Computed values

DFT-r2SCAN predicts that Ba₂Mg₃InGe₄ (space group P4̄m2) has a volume per atom of 25.2 Å3/atom. DFT-PBEsol gives magnesium cyanamide (MgCN₂) (space group R3̄m) (biaxial ε∥ = -0.5%, (112̄0) plane) a volume per atom of 10.8 Å3/atom. vdW-DF3-opt1 gives Ag5In (space group P-62m) a volume per atom of 17.6 Å3/atom. r2SCAN+U predicts that Ni3Fe8TeO18 (space group P3) has a volume per atom of 10.2 Å3/atom. DFT-r2SCAN gives Pu(OH)2Br (space group P21/m) a volume per atom of 13.5 Å3/atom. DFT-r2SCAN predicts that MgPd₄Ag₄ (space group I4/mmm) has a volume per atom of 16.0 Å3/atom. DFT-PBEsol gives Sc5InN6 (space group P2/m) a volume per atom of 11.4 Å3/atom. DFT-r2SCAN predicts that AmPd₂Pt₃ (space group P6/mmm) has a volume per atom of 18.2 Å3/atom. DFT-r2SCAN predicts that YIn (space group Cmcm) has a volume per atom of 28.3 Å3/atom. Experiment gives YIn (Pm-3m) a volume of 27.65 Å³/atom (diffraction). DFT-PBEsol gives NiZnSn₂O₆ (space group R3) a volume per atom of 11.2 Å3/atom. DFT-r2SCAN predicts that ScRh3As2 (space group C2/m) has a volume per atom of 16.0 Å3/atom. HISS predicts that BaMgZn2 (space group R3m) has a volume per atom of 28.3 Å3/atom. rMS-RPBEl predicts that GaB₂N₃ (space group P3m1) has a volume per atom of 7.7 Å3/atom. DFT-PBE predicts that full-Heusler Fe₂MnSi has a volume per atom of 10.9 Å3/atom. Experiment gives it a volume of 10.92 Å³/atom (diffraction). r2SCAN+rVV10 gives CeYSe3 (space group Cmcm) a volume per atom of 26.9 Å3/atom. DFT (LDA) gives CsCl-type cobalt aluminide (biaxial ε∥ = +2%, (111) plane) a volume per atom of 11.2 Å3/atom. DFT-HSE06 gives Rb₄TeSSe₄ (space group Cm) a volume per atom of 35.9 Å3/atom. DFT-r2SCAN gives MnCuAu₂ (space group I4/mmm) a volume per atom of 15.5 Å3/atom. DFT-r2SCAN gives Mg₃MoO₆ (space group R3) a volume per atom of 10.4 Å3/atom. DFT-r2SCAN gives Sc₄AuIn₃ (space group P4/mmm) a volume per atom of 21.7 Å3/atom. DFT-r2SCAN gives MgAg₂Au (space group F4̄3m) a volume per atom of 17.4 Å3/atom. r2SCAN+rVV10 gives YZrAsS5 (space group P21/c) a volume per atom of 21.1 Å3/atom. DFT-PBEsol predicts that SrPb₃S₄ (space group R3̄m) (-1% strain applied along the [11̄00] axis) has a volume per atom of 25.9 Å3/atom. DFT-r2SCAN predicts that Rb₂PrNpO₆ (space group Fm3̄m) has a volume per atom of 17.1 Å3/atom. r2SCAN+rVV10 gives Cu2RuTe3 (space group R-3m) a volume per atom of 20.0 Å3/atom. GFN1-xTB (tight binding) predicts that Ga₂PAs (space group P3̄m1) has a volume per atom of 19.3 Å3/atom. rev-vdW-DF2 gives LaSbTe₃ (space group Pnma) a volume per atom of 31.9 Å3/atom. r2SCAN+U gives cobalt dioxide (CoO₂) (space group Pbcn) a volume per atom of 8.4 Å3/atom. As measured, CoO2 (Cm) has a volume of 10.12 Å³/atom (diffraction). DFT-PBEsol gives VGaO₂ (space group R3̄m) a volume per atom of 10.8 Å3/atom. DFT-PBEsol predicts that Pb₄CdS₄Te (space group I4/m) (+1% strain applied along the [100] axis) has a volume per atom of 26.2 Å3/atom. DFT-r2SCAN predicts that Li₃SbSe₃ (space group R3c) has a volume per atom of 23.0 Å3/atom. DFT-r2SCAN predicts that MgZrIrAl (space group F4̄3m) has a volume per atom of 16.5 Å3/atom.